Computed values

formula, symmetry, theory, result, expt.
ZrNiB, Pnma, "a learned potential, on a structure that the potential relaxed and DFT didn't", "volume by a learned potential, on a structure that it relaxed and DFT didn't 12.18 Å³ per atom; formation energy by a learned potential, on a structure that it relaxed and DFT didn't -0.588 eV per atom; energy above rivals by a learned potential, on a structure that it relaxed and DFT didn't 181 meV per atom", -
Y2Co3O8, R-3m, "a learned potential, on a structure that the potential relaxed and DFT didn't", "volume by a learned potential, on a structure that it relaxed and DFT didn't 11.14 Å³ per atom; formation energy by a learned potential, on a structure that it relaxed and DFT didn't -2.243 eV per atom; energy above rivals by a learned potential, on a structure that it relaxed and DFT didn't 71 meV per atom", -
NaBiSn₂O₆, R3̄, "a learned potential, on a structure that the potential relaxed and DFT didn't", "volume by a learned potential, on a structure that it relaxed and DFT didn't 14.16 Å³ per atom; formation energy by a learned potential, on a structure that it relaxed and DFT didn't -1.709 eV per atom; energy above rivals by a learned potential, on a structure that it relaxed and DFT didn't 102 meV per atom", -
LaBi3S6, P21/m, "a learned potential, on a structure that the potential relaxed and DFT didn't", "volume by a learned potential, on a structure that it relaxed and DFT didn't 24.42 Å³ per atom; formation energy by a learned potential, on a structure that it relaxed and DFT didn't -0.844 eV per atom; energy above rivals by a learned potential, on a structure that it relaxed and DFT didn't 19 meV per atom", -
Cu6Se5, R-3m, "a learned potential, on a structure that the potential relaxed and DFT didn't", "volume by a learned potential, on a structure that it relaxed and DFT didn't 17.85 Å³ per atom; formation energy by a learned potential, on a structure that it relaxed and DFT didn't -0.053 eV per atom; energy above rivals by a learned potential, on a structure that it relaxed and DFT didn't 156 meV per atom", -
KAsTe₂, C2/c, "a learned potential, on a structure that the potential relaxed and DFT didn't", "volume by a learned potential, on a structure that it relaxed and DFT didn't 36.99 Å³ per atom; formation energy by a learned potential, on a structure that it relaxed and DFT didn't -0.446 eV per atom; energy above rivals by a learned potential, on a structure that it relaxed and DFT didn't 70 meV per atom", -
Lu₇Y₂Pd₆Cu, P4mm, "a learned potential, on a structure that the potential relaxed and DFT didn't", "volume by a learned potential, on a structure that it relaxed and DFT didn't 21.20 Å³ per atom; formation energy by a learned potential, on a structure that it relaxed and DFT didn't -0.750 eV per atom; energy above rivals by a learned potential, on a structure that it relaxed and DFT didn't 18 meV per atom", -
Zr₂NiGe₂, P4/mbm, "a learned potential, on a structure that the potential relaxed and DFT didn't", "volume by a learned potential, on a structure that it relaxed and DFT didn't 16.79 Å³ per atom; formation energy by a learned potential, on a structure that it relaxed and DFT didn't -0.726 eV per atom; energy above rivals by a learned potential, on a structure that it relaxed and DFT didn't 129 meV per atom", -
ScTaO₃F₂, Pba2, "a learned potential, on a structure that the potential relaxed and DFT didn't", "volume by a learned potential, on a structure that it relaxed and DFT didn't 12.97 Å³ per atom; formation energy by a learned potential, on a structure that it relaxed and DFT didn't -3.618 eV per atom; energy above rivals by a learned potential, on a structure that it relaxed and DFT didn't 49 meV per atom", -
Li4Tc6H5, R-3m, "a learned potential, on a structure that the potential relaxed and DFT didn't", "volume by a learned potential, on a structure that it relaxed and DFT didn't 9.92 Å³ per atom; formation energy by a learned potential, on a structure that it relaxed and DFT didn't -0.194 eV per atom; energy above rivals by a learned potential, on a structure that it relaxed and DFT didn't 78 meV per atom", -
SrS₄O₁₃, C2/c, "a learned potential, on a structure that the potential relaxed and DFT didn't", "volume by a learned potential, on a structure that it relaxed and DFT didn't 15.38 Å³ per atom; energy above rivals by a learned potential, on a structure that it relaxed and DFT didn't 24 meV per atom", -
Y2CN, I41/amd, "a learned potential, on a structure that the potential relaxed and DFT didn't", "volume by a learned potential, on a structure that it relaxed and DFT didn't 15.32 Å³ per atom; formation energy by a learned potential, on a structure that it relaxed and DFT didn't -0.987 eV per atom; energy above rivals by a learned potential, on a structure that it relaxed and DFT didn't 211 meV per atom", -
Hf₇Pt, Im3̄m, "a learned potential, on a structure that the potential relaxed and DFT didn't", "volume by a learned potential, on a structure that it relaxed and DFT didn't 20.56 Å³ per atom; formation energy by a learned potential, on a structure that it relaxed and DFT didn't -0.090 eV per atom; energy above rivals by a learned potential, on a structure that it relaxed and DFT didn't 201 meV per atom", -
Y₃Ge₂S₃, I4/mmm, "a learned potential, on a structure that the potential relaxed and DFT didn't", "volume by a learned potential, on a structure that it relaxed and DFT didn't 21.21 Å³ per atom; formation energy by a learned potential, on a structure that it relaxed and DFT didn't -1.810 eV per atom; energy above rivals by a learned potential, on a structure that it relaxed and DFT didn't -25 meV per atom", -
NiP₂H₂, P2₁/c, "a learned potential, on a structure that the potential relaxed and DFT didn't", "volume by a learned potential, on a structure that it relaxed and DFT didn't 11.83 Å³ per atom; formation energy by a learned potential, on a structure that it relaxed and DFT didn't -0.183 eV per atom; energy above rivals by a learned potential, on a structure that it relaxed and DFT didn't 82 meV per atom", -
Ir₃BeB, R3c, "a learned potential, on a structure that the potential relaxed and DFT didn't", "volume by a learned potential, on a structure that it relaxed and DFT didn't 12.34 Å³ per atom; formation energy by a learned potential, on a structure that it relaxed and DFT didn't 0.075 eV per atom; energy above rivals by a learned potential, on a structure that it relaxed and DFT didn't 440 meV per atom", -
KBF₄, Cmcm, "a learned potential, on a structure that the potential relaxed and DFT didn't", "volume by a learned potential, on a structure that it relaxed and DFT didn't 15.28 Å³ per atom; formation energy by a learned potential, on a structure that it relaxed and DFT didn't -3.263 eV per atom; energy above rivals by a learned potential, on a structure that it relaxed and DFT didn't 20 meV per atom", "KBF4 (Pnma): volume = 13.90 Å³/atom (diffraction), formation enthalpy = -1887 kJ/mol (single crystal, 298 K, reaction calorimetry)"
PrSnN, C2/m, "a learned potential, on a structure that the potential relaxed and DFT didn't", "volume by a learned potential, on a structure that it relaxed and DFT didn't 20.82 Å³ per atom; formation energy by a learned potential, on a structure that it relaxed and DFT didn't -0.807 eV per atom; energy above rivals by a learned potential, on a structure that it relaxed and DFT didn't 234 meV per atom", -
BaPdBiTe, P4/nmm, "a learned potential, on a structure that the potential relaxed and DFT didn't", "volume by a learned potential, on a structure that it relaxed and DFT didn't 30.90 Å³ per atom; formation energy by a learned potential, on a structure that it relaxed and DFT didn't -1.023 eV per atom; energy above rivals by a learned potential, on a structure that it relaxed and DFT didn't 174 meV per atom", -
BaPbF₆, P4₂/m, "a learned potential, on a structure that the potential relaxed and DFT didn't", "volume by a learned potential, on a structure that it relaxed and DFT didn't 14.94 Å³ per atom; formation energy by a learned potential, on a structure that it relaxed and DFT didn't -2.808 eV per atom; energy above rivals by a learned potential, on a structure that it relaxed and DFT didn't 58 meV per atom", BaPbF6 (R-3m): volume = 15.08 Å³/atom (diffraction)
Si4CN4, I-43m, "a learned potential, on a structure that the potential relaxed and DFT didn't", "volume by a learned potential, on a structure that it relaxed and DFT didn't 11.26 Å³ per atom; formation energy by a learned potential, on a structure that it relaxed and DFT didn't -0.960 eV per atom; energy above rivals by a learned potential, on a structure that it relaxed and DFT didn't 93 meV per atom", -
MgMoSb2, Cmcm, "a learned potential, on a structure that the potential relaxed and DFT didn't", "volume by a learned potential, on a structure that it relaxed and DFT didn't 20.70 Å³ per atom; formation energy by a learned potential, on a structure that it relaxed and DFT didn't -0.100 eV per atom; energy above rivals by a learned potential, on a structure that it relaxed and DFT didn't 143 meV per atom", -
Ba₂PbSb₂, Immm, "a learned potential, on a structure that the potential relaxed and DFT didn't", "volume by a learned potential, on a structure that it relaxed and DFT didn't 35.71 Å³ per atom; formation energy by a learned potential, on a structure that it relaxed and DFT didn't -0.917 eV per atom; energy above rivals by a learned potential, on a structure that it relaxed and DFT didn't 25 meV per atom", -
Hf₂CSb₂, P3̄m1, "a learned potential, on a structure that the potential relaxed and DFT didn't", "volume by a learned potential, on a structure that it relaxed and DFT didn't 20.46 Å³ per atom; formation energy by a learned potential, on a structure that it relaxed and DFT didn't -0.711 eV per atom; energy above rivals by a learned potential, on a structure that it relaxed and DFT didn't 68 meV per atom", -
ZrF₄, I4₁/amd, "a learned potential, on a structure that the potential relaxed and DFT didn't", "volume by a learned potential, on a structure that it relaxed and DFT didn't 14.63 Å³ per atom; formation energy by a learned potential, on a structure that it relaxed and DFT didn't -3.914 eV per atom; energy above rivals by a learned potential, on a structure that it relaxed and DFT didn't 67 meV per atom", "ZrF4 (P42/m): volume = 12.04 Å³/atom (293 K, diffraction); ZrF4 (monoclinic, C2/c): formation enthalpy = -1911.3 kJ/mol (298 K)"
Li₇Cu₅P₄, P3̄m1, "a learned potential, on a structure that the potential relaxed and DFT didn't", "volume by a learned potential, on a structure that it relaxed and DFT didn't 13.56 Å³ per atom; formation energy by a learned potential, on a structure that it relaxed and DFT didn't -0.481 eV per atom; energy above rivals by a learned potential, on a structure that it relaxed and DFT didn't 69 meV per atom", -
LiYB4, Cmmm, "a learned potential, on a structure that the potential relaxed and DFT didn't", "volume by a learned potential, on a structure that it relaxed and DFT didn't 10.08 Å³ per atom; formation energy by a learned potential, on a structure that it relaxed and DFT didn't -0.438 eV per atom; energy above rivals by a learned potential, on a structure that it relaxed and DFT didn't 94 meV per atom", -
Li₄SiO₄, I4̄, "a learned potential, on a structure that the potential relaxed and DFT didn't", "volume by a learned potential, on a structure that it relaxed and DFT didn't 11.30 Å³ per atom; formation energy by a learned potential, on a structure that it relaxed and DFT didn't -2.609 eV per atom; energy above rivals by a learned potential, on a structure that it relaxed and DFT didn't 72 meV per atom", "Li4SiO4 (P21/m): formation enthalpy = -552.5 kcal/mol (298 K, crystalline, from the elements)"
LiRuGe, P3̄m1, "a learned potential, on a structure that the potential relaxed and DFT didn't", "volume by a learned potential, on a structure that it relaxed and DFT didn't 13.20 Å³ per atom; formation energy by a learned potential, on a structure that it relaxed and DFT didn't -0.266 eV per atom; energy above rivals by a learned potential, on a structure that it relaxed and DFT didn't 46 meV per atom", -
La₄AsO₄I, Cmmm, "a learned potential, on a structure that the potential relaxed and DFT didn't", "volume by a learned potential, on a structure that it relaxed and DFT didn't 21.36 Å³ per atom; formation energy by a learned potential, on a structure that it relaxed and DFT didn't -3.141 eV per atom; energy above rivals by a learned potential, on a structure that it relaxed and DFT didn't 18 meV per atom", -
PtAl₃, Cmcm, "a learned potential, on a structure that the potential relaxed and DFT didn't", "volume by a learned potential, on a structure that it relaxed and DFT didn't 16.74 Å³ per atom; formation energy by a learned potential, on a structure that it relaxed and DFT didn't -0.664 eV per atom; energy above rivals by a learned potential, on a structure that it relaxed and DFT didn't 49 meV per atom", -
KTi₂CO₂, P3̄m1, "a learned potential, on a structure that the potential relaxed and DFT didn't", "volume by a learned potential, on a structure that it relaxed and DFT didn't 11.40 Å³ per atom; formation energy by a learned potential, on a structure that it relaxed and DFT didn't -2.072 eV per atom; energy above rivals by a learned potential, on a structure that it relaxed and DFT didn't 48 meV per atom", -